DFT results

formula; symmetry; system; method; remark; result; measured
TiBr2Cl; Amm2; -; hybrid DFT (HSE06); -; max abs(m) in Ti atomic spheres 0.74 μB; -
WSTe; R3m; +2% biaxial strain in the (0001) plane; rVV10; -; lowest q = 0 optical phonon frequency ν_opt (minus sign if imaginary) 20.32 cm-1; -
PdCoSrAs2; I-4m2; -; DFT (r2SCAN); -; magnetization M 0.00 μ_B/atom; -
Ba2CuP2O8; C2/m; -; DFT (r2SCAN); -; "rms vibrational amplitude of Ba in the a direction at 298 K 0.088 Å; u_rms(Ba) along b at 298 K 0.093 Å; u_rms of Ba along c at 298 K 0.095 Å; rms vibrational amplitude of Cu in the a direction at 298 K 0.087 Å; u_rms(Cu) along b at 298 K 0.072 Å; u_rms of Cu along c at 298 K 0.099 Å"; -
AgRhSr; Imma; -; DFT (r2SCAN); -; "width of the energy range where the principal components of Re ε differ in sign 0.00 eV; average interband dielectric loss factor ε″ over the 800–2500 nm band 31"; -
Pt3SnS8; P-3m1; -; rVV10; without LO-TO splitting; ω_max(Γ) 339 cm-1; -
epsilon-Ag3Sn; Pmmn; (001) surface, ending in 2 Ag over AgSn; DFT (r2SCAN); -; shift of the outer Ag atoms toward the vacuum, relative to the slab midplane -0.26 Å; -
wurtz-stannite CdAg2GeS4; -; -; PET-OMAD-S+D3(BJ) (machine-learned potential); -; volume 21.5 Å3/atom; -
rubidium aluminate; Fd-3m; -; DFT (r2SCAN); -; magnetization M 0.00 μ_B/atom; -
Mo9TiTa2; Immm; -; DFT (r2SCAN); -; volume 16.0 Å3/atom; -
Al2Ca3Si2; Immm; -; DFT (r2SCAN); -; "R at λ = 450 nm 44 %; R at λ = 550 nm 44 %; R at λ = 633 nm 44 %; R at λ = 650 nm 44 %"; -
TaHg2Br5; I4mm; -; hybrid DFT (HSE06); -; "computed minimum direct band gap 0.15 eV; computed band gap with SOC 0.10 eV; computed lowest direct bandgap including spin-orbit interaction 0.12 eV"; -
potassium hexafluorotechnetate(IV); P-3m1; -; hybrid DFT (HSE06); -; computed minimum direct band gap 4.48 eV; -
AuP2; Cmmm; -; DFT (r2SCAN); -; "Im ε_inter at ħω = 3 eV 11; Im ε_inter at ħω = 5 eV 11"; -
calcium hafnium oxide; R-3; -; DFT (r2SCAN); -; "main component Vzz of the EFG tensor at Ca 0.79 ×10²¹ V/m²; ηQ(Ca) 0.00; abs(CQ) for Ca 0.779 MHz; max. NQR freq. (Ca) 0.167 MHz; main component Vzz of the EFG tensor at Hf 9.84 ×10²¹ V/m²; ηQ(Hf) 0.00"; -
cesium tin triiodide; Pnma; -; BEEF-vdW; it relaxed far from the starting structure; volume 50.1 Å3/atom; volume = 43.59 Å³/atom (300 K, diffraction)
IrRuMn2Ti2Si2; P-4m2; -; DFT (r2SCAN); -; magnetization M 0.12 μ_B/atom; -
amorphous Si59Ca41 oxide; -; -; r2SCAN+rVV10; a learned potential made the glass; "mass density ρm 2.713 g cm⁻³; elastic modulus 71.015 GPa; average coordination number of the cations 4.868; avg. bond length 2.015 Å; formation energy per atom -3.159 eV per atom"; -
α-zinc metaphosphate; -; -; r2SCAN with spin–orbit coupling; -; "VB spin splitting 0.00 meV; linear spin-splitting coefficient for holes 0.00 eV Å; conduction-band spin splitting Δc 0.00 meV; conduction band spin splitting parameter αc 0.00 eV Å"; -
AgBr5; P21/m; -; r2SCAN+rVV10; -; "main component Vzz of the EFG tensor at Ag 9.12 ×10²¹ V/m²; ηQ(Ag) 0.89"; -
MoO2(101) [P42/mnm]/RuP2(010) [Pnnm] interface; -; -; r2SCAN+rVV10 with HSE06 band edges; this method failed a lab check: a barrier's change between two metals on one substrate; "n-type Schottky barrier -0.07 eV; p-type Schottky barrier 1.12 eV"; -
Mg2BaSi2O7; C2/c; T/K = 300; DFT (r2SCAN); -; "size of cubic forces relative to harmonic forces in per cent for classical thermal motion 14; coherences' conductivity κC as a percentage of total lattice thermal conductivity 41"; -
InScMnS4; Imma; T/K = 300; DFT (r2SCAN); -; "wavenumber below which vibrational modes carry 50% of the heat current 37 cm-1; wavenumber below which vibrational modes carry 90% of the heat current 112 cm-1"; -
GaZn2AuBa; I4mm; -; DFT (r2SCAN); -; "shortest Zn–Ga bond length 2.59 Å; shortest Au–Zn bond length 2.68 Å; shortest Ba–Zn bond length 3.46 Å"; -